Within r2SCAN with HSE06 band edges, F on O's site in CdPtGeO5 (C2/c) (site 4e at 0 0.09 0.25) is found to have a zero phonon line (hole capture at charge 0) of 1.75 eV, a relaxation energy (hole capture at charge 0) of 0.60 eV, a mean phonon energy (hole capture at charge 0) of 59 meV, a lower bound on the Huang Rhys factor (hole capture at charge 0) of 10.3, a classical barrier to nonradiative capture (hole capture at charge 0) of 0.55 eV and an emission peak if radiative (hole capture at charge 0) of 1.15 eV.
Within DFT-HSE06, GaCrS3 (C2/c) is found to have a theoretical band gap of 1.96 eV.
Within DFT-r2SCAN, SrY$_{2}$F$_{8}$ (C2/m) is found to have an elastic constant (C46) of -6.1 GPa.
Within DFT-PBEsol, Y4In3GaO12 (P-1) is found to have a volume of 12.4 Å³/atom.
Within DFT-r2SCAN, Mg$_{2}$Pt$_{3}$Sb (R$\bar{3}$m) (remark: metallic, and in good metals electrons carry most of the heat) is found to have a bulk over shear modulus of 2.58, a longitudinal sound speed of 4.36 km/s, a transverse sound speed of 2.20 km/s, a mean sound speed of 2.47 km/s, a Debye temperature of 280 K and a minimum lattice thermal conductivity of 0.71 W/(m K).
YCuOTe (P4/nmm) was studied in DFT-HSE06, where its theoretical band gap equals 2.13 eV.
NiAs-type baria was studied in rigid-ion Morse (force field) (remark: without LO-TO splitting), where its highest zone-center phonon frequency equals 464 cm-1. Measurements on BaO (Fm-3m) find a highest zone-centre phonon of 146 cm⁻¹ (infrared TO mode).
Within DFT-r2SCAN, In2Se5 (Cc) is found to have a refractive indices for light polarised (along b) of 2.710, a refractive indices for light polarised (at θ = 17° from z and φ = 180° from x) of 2.766 and a refractive indices for light polarised (at θ = 73° from z and φ = 0° from x) of 2.853.
melt-quenched amorphous LaAlO$_{x}$ (La:Al = 88:12) was studied in r2SCAN+rVV10 (remark: a learned potential made the glass), where its electronic dielectric constant equals 4.17 and its static dielectric constant equals 27.2.
Within DFT-r2SCAN, NiCu (P6$_{3}$/mmc) is found to have a highest mode slope of 3.5 cm-1/GPa, a highest mode Gruneisen parameter of 2.29, a least Gruneisen parameter of modes from 50 cm-1 of 1.6 and a bulk modulus of 192 GPa.
Y$_{6}$CuS$_{4}$ (Cmcm) was studied in DFT-r2SCAN, where its nearest neighbours (Y–S) equals 2.72 Å and its nearest neighbours (Y–Cu) equals 2.89 Å.
Within DFT-r2SCAN, Ba$_{5}$Sr$_{2}$Zn (Pbam) is found to have a states at the Fermi level per eV per atom of its element (Ba 5d) of 0.70, a states at the Fermi level per eV per atom of its element (Sr 4d) of 0.54 and a states at the Fermi level per eV per atom of its element (Zn 3d) of 0.005.
YAg$_{3}$Se$_{3}$ (R$\bar{3}$) was studied in DFT-r2SCAN, where its elastic constant (C11) equals 71.5 GPa, its elastic constant (C12) equals 33.4 GPa, its elastic constant (C13) equals 31.1 GPa, its elastic constant (C33) equals 83.3 GPa, its elastic constant (C44) equals 26.6 GPa and its elastic constant (C14) equals 1.1 GPa.
the P2$_{1}$/c La$_{2}$SiO$_{5}$(010)/Fm$\bar{3}$m CaTe(100) heterointerface was studied in r2SCAN+rVV10 with HSE06 band edges, where its valence offset (film less substrate) equals -2.72 eV and its conduction offset (film less substrate) equals 1.50 eV.
Within r2SCAN+U, CoF$_{2}$ (cobaltous fluoride) (Fm$\bar{3}$m) is found to have a shear modulus of 49.6 GPa, a Young's modulus of 133 GPa, a Poisson ratio of 0.34, a density of 5.21 g/cm³, a hydrostatic bulk modulus of 139 GPa and a universal anisotropy index of 2.8. Measurements on CoF2 (P42/mnm) find a bulk modulus of 102 GPa. Measurements on CoF2 (rutile, P42/mnm) find a shear modulus of 39.22 GPa (298 K, Hill average from single-crystal elastic constants, resonance) and a Poisson's ratio of 0.347 (298 K, Hill average from single-crystal elastic constants, ultrasonic pulse). Measurements on CoF2 (tetragonal, P42/mnm) find a density of 4.46 g/cm³.
Within r2SCAN+rVV10, I-42d AgGaSe2(103) on I-42d CuInSe2(103), fit 2 (remark: not checked against measurements) is found to have a valence offset (film less substrate) of -0.52 eV and a conduction offset (film less substrate) of 0.29 eV.